DFT results

Pb3WO6 (Cm) / r2SCAN+rVV10 / magnetization M 0.00 μB/atom
ErRu3C (Pm-3m) / r²SCAN / volume per atom 13.9 Å3/atom
La2O2Te (I4/mmm), temperature: 300 / Boltzmann equation in r2SCAN / directionally averaged lattice thermal conductivity κ_L at 300 K from the r2SCAN phonon BTE 7.72 W m-1 K-1
Nb2InC MAX phase (P63/mmc) / GGA-PBEsol / bulk resistivity at room temperature 20.2 μΩ cm
copper(I) iodide-IV / HSE / computed minimum direct energy gap 2.97 eV; vs measured: CuI (F-43m): band gap = 2.95 eV
SrMgGe2O6 (C2/c), temperature: 300 / Boltzmann equation in PET-MAD, on a structure that the potential relaxed and DFT didn't / mean LTC at 300 K (phonon Boltzmann equation, machine-learned force field) 4.05 W m-1 K-1 / lattice thermal conductivity (LTC) along the highest-LTC direction, MLFF-based BTE, 300 K 4.71 W m-1 K-1 / smallest principal value of the MLIP-based BTE lattice thermal conductivity tensor at 300 K 3.54 W m-1 K-1 / highest-to-lowest directional ratio of lattice thermal conductivity κ_l at 300 K obtained by solving the BTE with a machine learning potential (MLP) 1.33 / direction-averaged LTC in the isotopically pure limit at 300 K (MLP-based phonon BTE) 4.08 W m-1 K-1 / mode-averaged relative phonon linewidth ⟨Γ/ω⟩ (MLFF + BTE, 300 K) 2.0 %
Pt5Al2B (I-42m) / r²SCAN / signed spin polarisation of the current (majority +, minority −) 0.0 % / minimum plasma frequency over all directions 3.69 eV / maximum plasma frequency over all directions 3.70 eV / resistivity × mean free path (ρλ) 16.4 10⁻¹⁶ Ω m² / resistivity × electron MFP, best axis 16.0 10⁻¹⁶ Ω m² / resistivity scaling figure of merit ρ_0 × λ (worst axis) 17.2 10⁻¹⁶ Ω m²
HgNi2Te3 (P-3m1) / r2SCAN+rVV10 / mass per unit volume 8.67 g/cm3 / energy relative to competing phases -18 meV atom⁻¹ / cohesive energy E_c 3.23 eV atom⁻¹ / density of states at the Fermi level 0.23 per eV per atom
LiFeV2O7 (C2) / r2SCAN+U / mass per unit volume 3.45 g/cm3
Li4Mg4Sn3 (P-3m1) / r²SCAN / mass per unit volume 3.56 g/cm3 / energy relative to competing phases 32 meV atom⁻¹ / cohesive energy E_c 2.42 eV atom⁻¹ / density of states at the Fermi level 0.18 per eV per atom
Na2PdCl5 (C2/m) / r2SCAN+rVV10 / magnitude of the spin polarisation P at the Fermi energy 3 %
Cs2AgScF6 (Fm-3m) / r²SCAN / electronic part of the relative permittivity at the r²SCAN level 2.51